Computed values

rhombohedral Ti$_{3}$C$_{2}$Cl$_{2}$ in R$\bar{3}$m was studied in r²SCAN, where its density ρ equals 3.96 g/cc, its energy relative to competing phases equals -4 meV per atom, its atomization energy per atom equals 5.98 eV per atom and its DOS at the Fermi level equals 0.30 per eV per atom.
ZnGa2SiN4 in I-42m was studied in r²SCAN+D3(BJ), where its cell volume per atom equals 10.7 A^3/atom.
MgMnGa4Se8 in P-4 was studied in r²SCAN+rVV10, where its antiferromagnetic transition temperature equals 14 K, its mean-field ordering temperature equals 22 K, its θ$_{CW}$ equals -29 K and its magnon bandwidth W equals 2.6 meV.
orthorhombic BiIn$_{2}$Au$_{3}$ in Cmcm was studied in r²SCAN, where its reflectivity at 450 nm equals 73 %, its reflectivity at 550 nm equals 76 %, its reflectivity at 633 nm equals 77 % and its reflectivity at 650 nm equals 77 %.
Within r²SCAN with HSE06 band edges, Si at the As position in orthorhombic Ag$_{3}$AsS$_{4}$ (silver tetrathioarsenate) in Pmn2$_{1}$ (in the growth that favours it most) is found to have a formation energy for E$_{F}$ in the middle of the band gap of 0.16 eV.
Within r²SCAN+rVV10, trigonal SnPb$_{2}$SSe$_{2}$ in P$\bar{3}$m1 is found to have a calculated E$_{g}$^dir of 0.254 eV.
F-43m ZnS(110) on P63/mmc LiO(11-20) was studied in r²SCAN+rVV10 with HSE06 band edges, where its valence-band edge of ZnS above that of LiO equals 0.61 eV and its conduction-band edge of ZnS above that of LiO equals -0.35 eV.
The In 3d core level of orthorhombic MoInMgO$_{4}$ in Imma (reference: indium, in space group 139) was studied in r²SCAN, where its binding energy E$_{B}$ (E$_{VBM}$ = 0) equals 444.60 eV, its chemical shift of the core level equals 0.70 eV and its core-level shift excluding final-state screening equals -0.94 eV.
Within r²SCAN, the (100) facet of tetragonal Sn$_{6}$ZnMg$_{5}$Sb$_{12}$ in I$\bar{4}$ is found to have a surface energy γ of 0.68 J/m2.
Within r²SCAN, tetragonal Ga$_{4}$ZnCo$_{5}$ in P4/mmm is found to have an electronic DOS at the Fermi energy of 0.28 per eV per atom.
Within r²SCANh, monoclinic GeAs (germanium monoarsenide) in C2/c is found to have a calculated E$_{g}$^dir of 1.96 eV, a calculated E$_{g}$ (with SOC) of 1.92 eV, a density ρ of 4.69 g/cc and an energy relative to competing phases of 28 meV per atom. In the lab, GeAs (monoclinic layered, C2/m) shows a band gap of 0.8 eV (single crystal, 77 K, scanning tunnelling spectroscopy). In the lab, GeAs (tetragonal high-pressure phase (distorted NaCl), quenched, I4mm) shows a density of 6.1 g/cm³ (X-ray density).
Within r²SCAN, the (111) facet of L21 AlVCo$_{2}$ (outermost layer a half-occupied layer of Co, subsurface V) is found to have a work function Φ of 4.35 eV.
orthorhombic Al$_{3}$Pt$_{4}$Sc$_{2}$ in Cmce was studied in r²SCAN, where its interband part of Im ε(ω) at a photon energy of 3 eV equals 12 and its interband part of Im ε(ω) at a photon energy of 5 eV equals 8.4.
Heusler InAu$_{2}$Y in Fm$\bar{3}$m was studied in r²SCAN, where its PDOS(E$_{F}$) of yttrium 4d orbitals per eV per atom of Y equals 0.68, its PDOS(E$_{F}$) of gold 5d orbitals per eV per atom of Au equals 0.083, its PDOS(E$_{F}$) of indium 5s orbitals per eV per atom of In equals 0.035 and its PDOS(E$_{F}$) of indium 5p orbitals per eV per atom of In equals 0.47.
LaNiCu2 in R3m was studied in r²SCAN, where its free-carrier plasma energy without interband screening equals 3.77 eV, its smallest eigenvalue of the unscreened plasma frequency tensor equals 2.58 eV, its first (lowest) plasmon energy equals 8.92 eV, its −Re(ε)/Im(ε) at a wavelength of 633 nm equals 0.33, its solar energy absorption of an opaque layer equals 38 % and its VLT (10 nm film) equals 28 %.
tetragonal MnBaSi in P4/nmm was studied in rVV10, where its C$_{13}$ equals 16.78 GPa, its C$_{33}$ equals 36.25 GPa, its C$_{44}$ equals 6.78 GPa, its largest on-site spin moment equals 2.208 μB, its isotropic Poisson ratio (VRH) equals 0.285 and its longitudinal sound velocity v$_{l}$ (polycrystalline) equals 3.326 km s⁻¹.